Li7ZnSi (space group P-3m1) / PBE / ρ_calc 1.67 g cm⁻³ / energy relative to the most stable decomposition products 11 meV per atom / cohesive energy (E_coh) 2.05 eV atom⁻¹ / density of states at the Fermi energy 0.27 per eV per atom
BaRh2B2 (space group I4/mmm) / PBEsol / net spin moment 0.00 μB per atom
Mn2VOF5 (space group P1) / r2SCAN+U / ρ_calc 4.05 g cm⁻³ / energy relative to the most stable decomposition products 72 meV per atom
Mg4ZnO5 (space group I4/m), +2% biaxial strain in the (001) plane / PBEsol / calculated minimum direct energy gap 3.563 eV
Sr7Fe2O11 (space group I4/mmm) / r²SCAN / ρ_calc 5.20 g cm⁻³ / energy relative to the most stable decomposition products 26 meV per atom / cohesive energy (E_coh) 5.29 eV atom⁻¹ / density of states at the Fermi energy 0.05 per eV per atom
Hg3Te2I2 (space group I213) / r²SCAN / net spin moment 0.00 μB per atom
NiOsAl2 (space group P4/mmm) / vdW-DF-C09 (remark: doubtful: the cell and its end members may not have kept one structure) / formation energy referenced to the Pm-3m phases of OsAl and NiAl -46.72 meV per atom
ordered Mo0.5W0.5Si2 (space group Cmmm) / PBEsol / E_form -0.53 eV atom⁻¹
CaZn2P2 (space group P-3m1) / PET-MAD-S 1.6 (machine-learned potential) / lattice thermal conductivity (κ_xx + κ_yy + κ_zz)/3 at room temperature 6.421 W/m-K / lattice contribution to the thermal conductivity normal to the c axis at room temperature 7.040 W/m-K / c-axis phonon thermal conductivity κ_ph at room temperature 5.184 W/m-K / orientation-averaged phonon thermal conductivity at room temperature for isotopically pure material 6.676 W/m-K [observed: thermal conductivity 3.3 W/(m K) (295 K, experimental lattice thermal conductivity)]
YCu2In (space group Fm-3m), lattice fixed to that of YAg2In / PET-OMAD-S (machine-learned potential) (remark: without LO-TO splitting) / top zone-centre optical mode 144 cm⁻¹
anatase (titanium dioxide) / PET-OMAD, quasi-harmonic to first order (on a structure that the potential relaxed and DFT didn't) / direction-averaged linear CTE at room temperature (MLIP) 8.1 ppm/K / mean linear thermal expansion coefficient from 300 to 1000 K predicted by a machine-learning potential 9.7 ppm/K / lattice thermal expansion coefficient (1/a)(da/dT) at room temperature with an ML potential 6.3 ppm/K / linear thermal expansivity parallel to b at room temperature (machine-learned force field) 6.3 ppm/K / linear thermal expansion coefficient α_c at room temperature calculated with a machine learning interatomic potential 11.6 ppm/K [observed: linear thermal expansion coefficient 10.2 10⁻⁶/K (anatase, polycrystal), linear thermal expansion coefficient 4.68 10⁻⁶/K (anatase, in the basal plane, 313 K), linear thermal expansion coefficient 8.19 10⁻⁶/K (anatase, along c, 313 K)]
ordered Hf0.5Ti0.25Zr0.25N (space group I-4m2), lattice fixed to that of Hf2TiNbN4 / PBEsol / electronic DOS in a window of about ±0.2 eV centered on the Fermi energy 0.336 states/eV per atom
cubic rubidium sulfide, pressure: 2 GPa / GW (G0W0 from PBE) / calculated minimum direct energy gap 4.364 eV
BaPdTe2 (space group Cmcm) / r2SCAN+rVV10 / ρ_calc 6.16 g cm⁻³ / energy relative to the most stable decomposition products 123 meV per atom / cohesive energy (E_coh) 4.02 eV atom⁻¹
Eu3Ge4 (space group Immm) / PBE / ρ_calc 7.05 g cm⁻³ / energy relative to the most stable decomposition products 33 meV per atom / cohesive energy (E_coh) 3.61 eV atom⁻¹ / density of states at the Fermi energy 0.78 per eV per atom
ZrTa2C3 (space group P-3m1) / r²SCAN / c-axis resistivity scaling figure of merit (ρ_0λ) 10.56 10⁻¹⁶ Ω m²
Y3Ge3Br2 (space group C2/m) / r2SCAN+rVV10 / net spin moment 0.00 μB per atom
Zr2RuSi (space group P63/mmc) / PBEsol / lowest optical phonon frequency at Γ (imaginary shown as negative) 64.30 cm⁻¹
Li2OsO4 (space group C2/m) / r²SCAN / atomic volume 11.0 Å3/atom
V5Ga3 (space group I4/mcm), double counting: fixed, kelvin: 600 / PBEsol+DMFT at 600 K with a fixed double counting, paramagnetic / E_g (DMFT, paramagnetic) 0.0 eV / ratio of the DMFT effective mass to the band mass 1.4 / electronic specific heat coefficient γ per formula unit from dynamical mean-field theory 26.4 mJ/(mol K²) / largest long-time local moment (z component, paramagnetic DMFT) 0.4 μB / largest DMFT instantaneous on-site magnetic moment (z component) 1.98 μB
LiGdIrH6 (space group F-43m) / PBEsol / f-electron excitation energy to the unoccupied bands in the Hubbard-I approximation 9.3 eV
Li2AgAlN2 (space group Pmn21) / PBE / atomic volume 10.7 Å3/atom
Cs2TlF5 (space group P4/mmm) / r²SCAN / net spin moment 0.00 μB per atom
ordered Hf0.5Zr0.5NbTe (space group P4mm) / PBE / atomic volume 24.4 Å3/atom